First-principles data

formula  space group  system  method  remark  result  lab value
Na4AgCl5  Immm  -  r²SCAN + SOC  -  SOC-corrected r2SCAN band gap 3.31 eV  -
YRu₂Sb₂  No. 139  -  HSE06  -  formation energy per atom -0.61 eV atom⁻¹  -
Pb₃SnSTe₃  No. 160  +2% axial strain in the [0001] direction  HSE06  -  lattice parameter along the a axis 4.456 Å; c-axis lattice parameter 44.94 Å; crystallographic density D_x 7.446 g/cm3; mean nearest-neighbor separation 3.082 Å; shortest bond length from Te to its first coordination sphere 3.090 Å; longest Te bond length in the first coordination shell 3.377 Å  -
CaAgBi  No. 194  -  r²SCAN+rVV10  has imaginary modes; may be too low, without LO-TO splitting  frequency of the highest phonon mode 207 cm⁻¹  -
BeCd₂S₃  No. 164  -  PBEsol  -  lowest zone-center optical phonon frequency (negative if imaginary) -176.4 cm⁻¹  -
CoAsO₄  No. 12  -  r²SCAN+U+rVV10  -  C46 -79.7 GPa  -
Ca5CuAu2  Pbam  -  r2SCAN  -  interband part of Im ε(ω) at a photon energy of 3 eV 1.8; interband part of Im ε(ω) at a photon energy of 5 eV 4.1  -
C4H17N2O12P3Zn2  Pc  -  r²SCAN+rVV10  -  formation energy per atom -1.14 eV atom⁻¹  -
RbAmO₂  No. 194  -  r2SCAN  -  shortest Am–O distance 2.39 Å; shortest Rb–O distance 2.95 Å  -
C₈H₂₀Cl₄N₂Pb  No. 14  O_Cl center, Wyckoff 4e, x = 0.23, y = 0.07, z = 0.15, equilibrated with the competing phases the compound would decompose into  r²SCAN+rVV10 with HSE06 band edges  further charges may be stable; By its imaginary polar vibration the perfect crystal would distort at 0 K, and these numbers are for the undistorted form  formation energy at the VBM for charge state +1 2.56 eV; formation energy at the VBM for charge state 0 1.94 eV; formation energy at the VBM for charge state -1 2.94 eV  -
ThAg2  P6/mmm  -  r2SCAN  -  V/N 22.9 Å3/atom  volume = 22.65 Å³/atom (diffraction)
baghdadite (Ca₃ZrSi₂O₉)  -  -  r2SCAN  -  ε_s 11.6  static permittivity = 10.6 (ceramic, at microwave frequency)